First-principles data

MgAg7In4 (space group #2)
functional: DFT-r2SCAN
formation energy: -0.02 eV per atom

CdInAsS (space group #31)
functional: DFT-r2SCAN
formation energy: -0.58 eV per atom

WRuIr2 (space group #119), at the lattice parameters of WRuNi2
functional: PET-OMat-S (machine-learned potential)
lowest optical phonon at the zone centre (negative if imaginary): 168.8 cm⁻¹

Y4Fe3B6 (001) (space group #12), terminated by a half-occupied layer of Fe over 2 Y
functional: DFT-r2SCAN
work function: 3.54 eV

BiSb3P4Te4 (space group #1)
functional: rVV10
lowest optical phonon at the zone centre (negative if imaginary): 23.13 cm⁻¹

C6Al2Cl10N2S4 (space group #2)
functional: DFT (LDA)
calculated smallest direct gap: 0.845 eV

1T-TiS2, Al_Ti center, at the chemical potential limit most favorable to the defect
functional: r²SCAN+rVV10 with HSE06 band edges
remark: further charges may be stable
formation energy with Fermi level at valence band top (charge -1): 0.89 eV

EuAu2Cl8 (space group #97), 151Eu Mössbauer spectroscopy
functional: r²SCAN+rVV10
isomer shift against EuF3 (Eu): -8.4 mm/s
quadrupole coupling (Eu): 7.71 mm/s
field gradient Vzz (Eu): 6.13 ×10²¹ V/m²
field gradient's asymmetry (Eu): 0.00

Sc2HfZnN (space group #123)
functional: DFT-r2SCAN
states at Fermi level with spin-orbit coupling: 0.37 per eV per atom
cohesive energy with spin-orbit coupling: 5.08 eV/atom

TlPrIn2I6 (space group R3)
functional: r²SCAN+rVV10
electrons per atom (filled shells, Tl 6s): 2.0
band centre from the valence band top (filled shells, Tl 6s): -4.53 eV
electrons per atom (filled shells, Tl 6p): 0.9
electrons per atom (filled shells, Pr 5d): 1.8
electrons per atom (filled shells, In 5s): 2.0
band centre from the valence band top (filled shells, In 5s): -2.73 eV

La contact to c-BN(110)
functional: r²SCAN with HSE06 band edges
remark: this method failed its lab check
electron barrier: 2.72 eV
hole barrier: 3.06 eV

HfVFe4 (space group #216)
functional: DFT-r2SCAN
states at Fermi level with spin-orbit coupling: 0.82 per eV per atom
cohesive energy with spin-orbit coupling: 4.96 eV/atom

ScGa7N8 (space group Cm), neutral N vacancy, site 4b at 0.03 0.26 0.18, N-rich
functional: DFT-r2SCAN
formation energy: 3.52 eV

wurtzite SiC
functional: DFT-PBEsol
static dielectric constant: 10.6
experiment: SiC (phase not stated, 6-layer polytype): static permittivity = 9.7 (given for both 3C and 6H polytypes)

NaBS2O8 (space group #13), Si_B center, at the chemical potential limit most favorable to the defect
functional: r²SCAN with HSE06 band edges
formation energy with Fermi level in mid gap: 2.36 eV

TaVW2S8 (space group #25)
functional: r²SCAN+rVV10
bulk modulus: 57 GPa

La4Co3Al16 (space group #123)
functional: DFT-r2SCAN
states at the Fermi level: 0.22 per eV per atom

BaZrN2 (space group P4/nmm), at 8 GPa
functional: BLYP
lowest optical phonon at the zone centre (negative if imaginary): 85.38 cm⁻¹

Ca5CuAu2 (space group #55)
functional: DFT-r2SCAN
mean Bader charge (Ca): 1.29 e
mean Bader charge (Cu): -2.19 e
mean Bader charge (Au): -2.12 e

AgTlTe (space group #62), biaxially strained by -0.8% in the (001) plane
functional: DFT-HSE06
volume: 28.6 Å³ per atom
experiment: unstrained AgTlTe (Pnma): volume = 27.44 Å³/atom (diffraction)

Ag2Nb4O11 (space group #9)
functional: DFT-r2SCAN
volume: 12.2 Å³ per atom
experiment: volume = 12.12 Å³/atom (diffraction)

CoSnWO6 (space group #60)
functional: r²SCAN+U+rVV10
volume: 11.0 Å³ per atom

TiSeS (space group #186)
functional: r²SCAN+rVV10
formation energy: -1.27 eV per atom

Mn7Sn (space group #225)
functional: TM
magnetic moment: 3.09 μB per atom

AgGaTe2 (space group #38)
functional: DFT (LDA)
calculated band gap: 0.00 eV
experiment: AgGaTe2 (I-42d): band gap = 1.32 eV

Y2NiRh (space group #11)
functional: DFT-r2SCAN
interband ε2 (0.5 eV): 28
interband ε2 (0.75 eV): 16
interband ε2 (1 eV): 27
interband ε2 (1.25 eV): 30
interband ε2 (1.5 eV): 29
interband ε2 (2 eV): 24

La3MnFeS7 (space group P63), (10-10) surface, ending in S over S and La
functional: DFT-r2SCAN
filled surface states above valence top: 0.28 eV
tensile surface stress averaged over directions: 1.1 N/m

Ag3AsS3 (space group R3c)
functional: DFT-r2SCAN
field gradient Vzz (Ag): -15.2 ×10²¹ V/m²
field gradient's asymmetry (Ag): 0.67
field gradient Vzz (As): -17.1 ×10²¹ V/m²
field gradient's asymmetry (As): 0.00
quadrupole coupling size (As): 128 MHz
highest NQR line (As): 64.1 MHz

amorphous Sb60Se20Te20
functional: r²SCAN with HSE06's shift
remark: a learned potential made the glass
refractive index at 1550 nm: 5.270

NaPr2(SO4)2F3 (space group #15)
functional: r²SCAN shifted to the HSE06 gap
refractive index at long wavelengths: 1.66
electronic permittivity: 2.74
refractive index at 589 nm: 1.67
birefringence at long wavelengths: 0.026
birefringence at 589 nm: 0.027
Abbe number: 76

CoNi6Cu2 (space group P-6m2)
functional: DFT-r2SCAN
permittivity at 633 nm (ε1): -14
permittivity at 633 nm (ε2): 22

MgNbRuNi (space group #216)
functional: rMS-RPBEl
density of states within about 0.2 eV of the Fermi level: 0.845 states/eV per atom
mean Fermi velocity: 3.248 10⁵ m/s